Simulation summary

hexagonal Co₂La₂I (space group #187)
functional: DFT (PBEsol)
elastic constant C33: 110.2 GPa
elastic constant C44: 25.81 GPa
free-carrier plasma energy averaged over all directions: 2.228 eV
ab-plane unscreened plasma frequency: 2.712 eV
bare c-axis plasma frequency ωp,c: 0.435 eV
direction-averaged ρλ: 24.57 10⁻¹⁶ Ω m²

tetragonal Ni₂YB₂C (space group #139)
functional: PBE0
elastic constant C33: 256 GPa
elastic constant C44: 70.3 GPa
elastic constant C66: 132 GPa
experiment: C33 256.1 GPa (77 K, ultrasonic phase method), C44 64.3 GPa (77 K, ultrasonic phase method), C66 140 GPa (77 K, ultrasonic phase method)

ScRhGaAl4 (space group P4/mmm)
functional: DFT (PBEsol)
elastic constant C33: 199.2 GPa
elastic constant C44: 69.44 GPa
Poisson's ratio (Voigt–Reuss–Hill average): 0.240
longitudinal sound speed in the polycrystalline material: 6.496 km s⁻¹
polycrystalline shear wave velocity: 3.801 km s⁻¹
Debye temperature from elastic constants: 492.1 K

AlV₂C MAX phase (space group #194)
functional: LAK
elastic constant C33: 350 GPa
elastic constant C44: 159 GPa
elastic constant C66: 130 GPa

tetragonal W₂SrSi₂C (space group #123)
functional: HSE06 hybrid DFT
elastic constant C33: 246.5 GPa
elastic constant C44: 101.3 GPa
Poisson's ratio (Voigt–Reuss–Hill average): 0.208
longitudinal sound speed in the polycrystalline material: 6.073 km s⁻¹
polycrystalline shear wave velocity: 3.687 km s⁻¹
Debye temperature from elastic constants: 477.6 K

tetragonal Al₂ZnW (space group #119)
functional: DFT (PBEsol)
elastic constant C33: 308.8 GPa
elastic constant C44: 112.8 GPa
Poisson's ratio (Voigt–Reuss–Hill average): 0.219
longitudinal sound speed in the polycrystalline material: 5.919 km s⁻¹
polycrystalline shear wave velocity: 3.549 km s⁻¹
Debye temperature from elastic constants: 480.2 K

trigonal K₃H₂Cl (space group #164)
functional: DFT (PBEsol)
elastic constant C33: 26.76 GPa
elastic constant C44: 12.08 GPa
Poisson's ratio (Voigt–Reuss–Hill average): 0.231
longitudinal sound speed in the polycrystalline material: 4.074 km s⁻¹
polycrystalline shear wave velocity: 2.409 km s⁻¹
Debye temperature from elastic constants: 271.5 K

pyrite FeS₂ (space group #205)
functional: optB86b-vdW
elastic constant C33: 417 GPa
elastic constant C44: 116 GPa
elastic constant C66: 116 GPa
experiment: C44 107 GPa (pyrite)